half-Heusler ScAuSn by AM05 → energy of formation -0.80 eV per atom
TiV₂Fe (space group No. 71), recoil-free γ-ray resonance absorption by iron-57 by r2SCAN → isomer shift against α-iron (Fe) -0.32 mm/s, quadrupole splitting (Fe) 0.45 mm/s, field gradient Vzz (Fe) 2.40 ×10²¹ V/m², field gradient's asymmetry (Fe) 0.91
alpha-TeO2 (space group P41212), electrons by HSE06 + SOC → Seebeck coefficient at 900 K (doping 1e+18 per cm³) -771 μV/K, Seebeck coefficient at 900 K (doping 1e+19 per cm³) -573 μV/K, Seebeck coefficient at 900 K (doping 1e+20 per cm³) -374 μV/K, Seebeck coefficient at 900 K (doping 1e+21 per cm³) -179 μV/K
TaNbMo₂P₄ (space group No. 25) by PBEsol → volume 14.8 Å³ per atom
Ag₃Sn (space group No. 139) by CHGNet 0.3.0 (machine-learned potential) → volume 19.5 Å³ per atom [measured: Ag3Sn (Pmmn): volume = 18.49 Å³/atom (diffraction)]
GaAl₂C (space group No. 194) by r2SCAN → resistivity at 300 K (a) 14 μΩ cm, resistivity at 300 K (c) 61 μΩ cm
LiRhSe₂ (space group No. 166) by HSE06 (remark: without LO-TO splitting) → top optical phonon 243 cm⁻¹
monoclinic AlNbO4 (space group C2/m), neutral Al vacancy, Al-rich by r2SCAN → defect formation energy 13.35 eV
MnZr₄(PO₄)₆ (space group No. 148) by r²SCAN+U → effective density of valence states at 300 K 5.2e+20 per cm³, distance to the next valence band of its spin 0.00 eV, distance to the valence top of the other spin 0.01 eV
HZO (space group No. 65), silicon dopant on a zirconium site by DD-RSH-CAM → transition level above valence band (+4/+1) 1.59 eV, transition level below conduction band (+4/+1) 4.86 eV, transition level above valence band (+1/0) 1.88 eV, transition level below conduction band (+1/0) 4.57 eV
Rb₃SrCu₂Cl₉ (space group No. 164) by r²SCAN+rVV10 shifted to the HSE06 gap → calculated onset above band gap 0.00 eV, onset of direct absorption at 10 per μm 1.43 eV, efficiency of an ideal solar cell 0.5 μm thick by direct absorption 33.4 %
Rb₂SrZn₂O₄ (space group No. 12) by r2SCAN → energy of formation -1.80 eV per atom
Ti₂FePtSb₂ (space group No. 122) by r2SCAN → elastic constant (C11) 249 GPa, elastic constant (C12) 113 GPa, elastic constant (C13) 104 GPa, elastic constant (C33) 250 GPa, elastic constant (C44) 70.0 GPa, elastic constant (C66) 61.2 GPa
SrCo₂PAs (space group No. 107), rhodium dopant on a cobalt site, 1 in 10 by PBEsol+DMFT → largest lasting moment of a d shell in the paramagnet 0.281 μB, largest instantaneous moment of a d shell 1.414 μB
CeAuSb (space group P63/mmc) by r²SCAN+rVV10 → largest spin moment within a sphere 1.08 μB, best other order less best altermagnet -42 meV per magnetic atom
maricite-type AgMgVO₄, oxygen vacancy, site 4c at 0.38 0.25 0.71, in equilibrium with the phases into which the crystal would decompose by r²SCAN with HSE06 band edges (remark: further charges may be stable) → formation energy with Fermi level at valence band top (charge 0) 3.61 eV, formation energy with Fermi level at valence band top (charge -1) 6.89 eV, formation energy with Fermi level at valence band top (charge -2) 11.51 eV
Zr₃GeO₈ (space group No. 121) by r2SCAN → electron Frohlich coupling 2.84, electron polaron binding 215 meV, electron polaron mass 2.7 m_e, hole Frohlich coupling 3.54, hole polaron binding 271 meV, hole polaron mass 5.2 m_e
Mg2TaMoO6 (space group P21/m) by r²SCAN+U → distance to the next valence band of its spin 0.00 eV
Sr₂Mg₂Ge₃ (space group No. 63) by r2SCAN → net moment 0.00 μB per atom
Ca₂InBi₅ (space group No. 139) by r²SCAN+rVV10 → volume 29.5 Å³ per atom
MgF₂(100) (P4₂/mnm) on a CaS(100) (Fm3̄m) substrate by r²SCAN+rVV10 with HSE06 band edges → valence offset (film less substrate) -5.68 eV, conduction offset (film less substrate) 0.557 eV
Tb₂Ni₂Al (space group No. 71) by r2SCAN → field gradient Vzz (Ni) 5.13 ×10²¹ V/m², field gradient's asymmetry (Ni) 0.10, quadrupole coupling size (Ni) 20.1 MHz, highest NQR line (Ni) 10.1 MHz, field gradient Vzz (Al) 1.88 ×10²¹ V/m², field gradient's asymmetry (Al) 0.62
α-La₂W₂O₉ by r²SCAN shifted to the HSE06 gap → refractive index at 589 nm (at 37° from a) 2.11, refractive index at 589 nm (at 33° from c) 2.20, refractive index at 589 nm (at 32° from b) 2.26
Rh₂ZnPdBi₈ (space group No. 139) by OFR2 → density of states within about 0.4 eV of the Fermi level 0.360 states/eV per atom
Mo5B2As (space group I4/mcm) by r2SCAN → field gradient Vzz (B) 0.59 ×10²¹ V/m², field gradient's asymmetry (B) 0.19, quadrupole coupling size (B) 0.576 MHz, highest NQR line (B) 0.290 MHz, field gradient Vzz (As) 7.26 ×10²¹ V/m², field gradient's asymmetry (As) 0.00
TiCoZn₂ (space group No. 59) by r2SCAN → net moment 0.00 μB per atom
Pd₂CuZn (space group No. 123) by r2SCAN (remark: metallic, and in good metals electrons carry most of the heat) → bulk over shear modulus 2.75, longitudinal sound speed 4.88 km/s, transverse sound speed 2.41 km/s, mean sound speed 2.71 km/s, Debye temperature 339 K, minimum lattice thermal conductivity 0.95 W/(m K)
La₃Y (space group No. 12) by r2SCAN → plasma frequency 2.83 eV, rms Fermi velocity 2.93 ×10⁵ m/s, resistivity times mean free path 19.3 ×10⁻¹⁶ Ω m², lowest plasma frequency 2.61 eV, highest plasma frequency 3.08 eV, resistivity times mean free path along best axis 16.6 ×10⁻¹⁶ Ω m²
C₁₅H₁₁NO (space group No. 2) by r²SCAN+rVV10 → electron mass (at 24° from the normal to the bc plane) 2.9 m_e, electron mass (at 6° from [1−10]) 4.1 m_e
Y₅Ga₂Bi (space group No. 140) by r2SCAN → electrons outside the atoms per formula unit 0.27
SrNpTaO₆ (space group No. 163) by r²SCAN shifted to the HSE06 gap → refractive index at long wavelengths 1.97, electronic permittivity 3.88, refractive index at 589 nm 2.03, birefringence at long wavelengths 0.236, birefringence at 589 nm 0.284, Abbe number 17
Cu₂Tl₂Se₃S (space group No. 5), at 4 GPa by B1WC (remark: doubtful: the k-mesh, or the interpolation on it, may be too coarse) → calculated smallest direct gap 0.356 eV